First-principles data

| Crystal | Space group | Theory | Result | observed |
|---|---|---|---|---|
| ZrPtGe | Pnma | HSE06 with spin–orbit coupling | intrinsic Seebeck coefficient along the c axis at 300 K -59 μV K⁻¹; intrinsic Seebeck coefficient along the c axis at 600 K -51 μV K⁻¹; intrinsic Seebeck coefficient along the c axis at 900 K -46 μV K⁻¹ | - |
| Fe9 Hf1 Ti2 | R3̄m | DFT (r2SCAN) | bulk modulus B 158 GPa | - |
| As2 Mn1 Sr1 | P4/nmm | DFT (r2SCAN) | 400–700 nm absorption cross section per volume of a sphere in water in the small-particle limit 20 μm²/μm³; 700–1350 nm absorption cross section per volume of a sphere in water in the small-particle limit 9.1 μm²/μm³ | - |
| Ni1 Pt1 | P2/m | DFT-PBEsol | density of states within about 0.4 eV of the Fermi energy 1.483 states/eV per atom; degree of spin polarisation around EF -39.81 %; maximum atom-resolved spin moment 0.745 Bohr magnetons | Ni0.5Pt0.5 (alloy, Fm-3m): ordered moment = 0.28 μB (for Ni, magnetic diffuse neutron scattering) |